First-principles data

V5Ge2B (I4/mcm) was studied in r2SCAN, where its bulk modulus equals 202 GPa.
C15 CaIr2 (Fd-3m) was studied in r2SCAN, where its bulk modulus equals 181 GPa.
Within r²SCAN+rVV10, K1 P1 Pb1 S4 (No. 62) is found to have a bulk modulus of 24 GPa.
Mg1 Pt2 Sc1 (No. 225) was studied in r2SCAN, where its bulk modulus equals 140 GPa.
Within r²SCAN+U, NiU3O10 (P-1) is found to have a bulk modulus of 109 GPa.
Within r2SCAN, La3Os2O10 (C2/m) is found to have a bulk modulus of 133 GPa.
Within r²SCAN+rVV10, C40H24CuN6O6 (P-1) is found to have a bulk modulus of 17 GPa.
Within PBEsol, c-TiS2 is found to have a bulk modulus of 53 GPa. Experiment gives TiS2 (P-3m1) a bulk modulus of 45.9 GPa.
BeHg3S4 (P-43m) was studied in PBEsol, where its bulk modulus equals 68 GPa.
Rh1 Ti5 (No. 12) was studied in MACE-MPA-0 (machine-learned potential), where its bulk modulus equals 144 GPa.
Ca1 H2 O2 (No. 164) was studied in r²SCAN+rVV10, where its bulk modulus equals 43 GPa. In experiments on it, the bulk modulus is 37.8 GPa (powder, static compression).
Within r2SCAN, C3 Ta2 V2 (No. 166) is found to have a bulk modulus of 272 GPa.
Within r2SCAN, Cu2 Ga1 Pt1 (No. 123) is found to have a bulk modulus of 179 GPa.
Within r2SCAN, Hf3 La4 O12 (No. 148) is found to have a bulk modulus of 153 GPa.
MoTc6C (R-3) was studied in r2SCAN, where its bulk modulus equals 312 GPa.
Cr3 Ru1 (No. 223) (lattice parameters set to Cr3Co values) was studied in PET-OMat-S (machine-learned potential), where its bulk modulus equals 373 GPa.